According to r2SCAN + SOC, Al2CO in R-3m (remark: The undoped crystal's own electrons and holes change the coefficient by 10 μV/K or more up to 10¹⁸ per cm³ at 900 K, and the second set's often at heavier doping and lower temperature too. Those values hang on the gap, and on giving electrons and holes the same relaxation time. r2SCAN usually makes a gap too narrow. HSE06 gives these bands a gap of 1.76 eV) has an undoped conductivity σ divided by scattering time τ at 900 K of 0.0047 ×10¹⁸ per Ω m s. At the strained cells' levels (r2SCAN, without spin-orbit coupling) level, Mg4Te3Se in P-4m2 shows an electron DP constant of 1.1 eV. At the HSE06 hybrid DFT level, Ag6Ge2O7 in P2_1 (-2% uniaxial deformation along [001]) shows a volume of 15.0 Å³/atom. Experiment gives unstrained Ag6Ge2O7 (P21) a volume of 14.50 Å³/atom (diffraction). At the r2SCAN+U+rVV10 level, MoRb2OBr5 in I4mm shows a VB1–VB2 splitting in the spin channel of the VBM of 0.00 eV. At the revPBE level, Be2SiO4 in R-3 shows an εs of 6.4. Experiment gives Be2SiO4 (R-3) a static permittivity of 6.21 (phenakite). According to r2SCAN+rVV10, C11H10Cl2N4OZn in Fdd2 has a modulus of rigidity of 6.0 GPa, a Young's modulus of 16.0 GPa, a Poisson's ratio σ of 0.33, a ρ of 1.68 g/cm^3, a K of 14.7 GPa and an elastic anisotropy index Aᵁ of 0.55. At the r2SCAN meta-GGA level, Hf2Te in P63/mmc shows a ρ of 11.41 g/cm^3, an energy relative to competing phases of 85 meV atom⁻¹, an atomization energy per atom of 5.49 eV/atom and a total density of states (TDOS) at EF of 0.35 per eV per atom. At the r2SCAN + SOC level, In2CrZr6 in P-62m shows a Cr orbital moment for magnetization along the a axis of -0.032 μ_B and an orbital moment μL of Cr with magnetisation parallel to [120] of -0.031 μ_B. According to r2SCAN meta-GGA, Ru5Sc6As in Immm has a ΔEf of -0.70 eV/atom. At the r2SCAN meta-GGA level, V2Ir3Al in P4/mmm shows a net magnetic moment μ of 0.00 μB/atom. At the DFT (PBEsol) level, ZnS in P3m1 (+2.4% biaxial strain parallel to (0001), zero out-of-plane strain) shows a lowest zone-centre optic mode frequency (negative when imaginary) of 33.73 1/cm, an orientationally averaged electronic relative permittivity εr,∞ of 6.085, an isotropically averaged refractive index n(λ → ∞) of 2.467 and a birefringence Δn (ne − no) of -0.012. Experiment gives unstrained ZnS (phase not stated) an electronic permittivity of 5.2 (optical dielectric constant) and a refractive index of 2.35 (visible to near-IR). Experiment gives unstrained ZnS (wurtzite, P63mc) a size of the birefringence of 0.004 (single crystal, at 1400 nm). At the r2SCAN+rVV10 level, a (01-13)-oriented MnCd2Te3 surface in P3m1 shows a surface energy σ of 0.45 J/m².